Calculated properties

Ni5Cu2Ga in I4/mmm / r2SCAN / energy of formation: -0.11 eV/atom
PuIr2Si2 in P4/nmm, under uniaxial strain of +2.25% in the [110] direction, other dimensions fixed / PBEsol (remark: not the ground state) / mean distance to the nearest neighbour: 2.546 Å / shortest distance from Si to its first shell of neighbours: 2.384 Å / longest distance from Si to its first shell of neighbours: 2.431 Å
Sr6Cu(CN2)2N3 in P21/c, free carriers (electrons) / HSE06 with spin–orbit coupling / Seebeck coefficient at 600 K (doping 1e+18 per cm³): -622 μV/K / Seebeck coefficient at 600 K (doping 1e+19 per cm³): -424 μV/K / Seebeck coefficient at 600 K (doping 1e+20 per cm³): -235 μV/K / Seebeck coefficient at 600 K (doping 1e+21 per cm³): -86 μV/K
thallium on top of beryllium telluride (001) / r2SCAN with HSE06 band edges (remark: this method failed a lab check: a barrier's change between two contacts on one III–V crystal; this method failed a lab check: a barrier's change between two nitrides or other such compounds on Si or Ge) / electron barrier: 2.13 eV / hole barrier: 0.27 eV
CaGaB3O7 in Cmme / r2SCAN / energy above hull: 4 meV/atom / cohesive energy: 6.31 eV/atom / density: 4.02 g/cm³
AgNO2 in C2 / r2SCAN+rVV10 / nearest neighbours (N–O): 1.25 Å / nearest neighbours (Ag–N): 2.24 Å
PdAu2Zn4 in Cmmm / r2SCAN / theoretical band gap: 0.00 eV
Ta2W2Ru in I4/mmm, V_Ru×, 25-atom simulation cell / r2SCAN / density of states within about 0.4 eV of the Fermi level: 0.482 states/eV per atom
α-Mg2P2O7 in P21/c / r2SCAN / strongest infrared line: 1082 cm-1 / strongest infrared line's intensity: 1322 km/mol / total infrared intensity: 7685 km/mol / highest polar longitudinal frequency: 1256 cm-1
Ba6Rh2PBr3 in C2/m / r2SCAN+rVV10 shifted to the HSE06 gap / theoretical onset above band gap: 0.28 eV / onset of direct absorption at 10 per μm: 1.78 eV / direct absorption at 589 nm: 29 per μm / efficiency of an ideal solar cell 0.5 μm thick by direct absorption: 25.3 %
barium hexafluoronickelate(IV) (11-20) with an aluminum(110) overlayer / r2SCAN+rVV10 (remark: this method failed a lab check: work of separation) / work of separation: 3.15 J/m²
Ruddlesden–Popper Sr3Ru2O7 in Ccce / r2SCAN / volume: 13.1 Å³/atom; vs expt.: Sr3Ru2O7 (I4/mmm): volume 12.96 Å³/atom (diffraction)
Ga3SbAs2 in I-4m2 / r2SCAN+rVV10 / volume: 24.4 Å³/atom
TaNbNi4Ir2 in Amm2 / r2SCAN / volume: 13.1 Å³/atom
Ca2CdO3 in Immm / LDA / theoretical smallest direct gap: 0.882 eV
Cs3Tb2DyS6 in C2/m, Pm on Tb's site, in the growth that favours it most / r2SCAN+rVV10 with HSE06 band edges / formation energy with Fermi level at valence band top (charge +2): 0.47 eV / formation energy with Fermi level at valence band top (charge +1): 0.01 eV / formation energy with Fermi level at valence band top (charge 0): 0.01 eV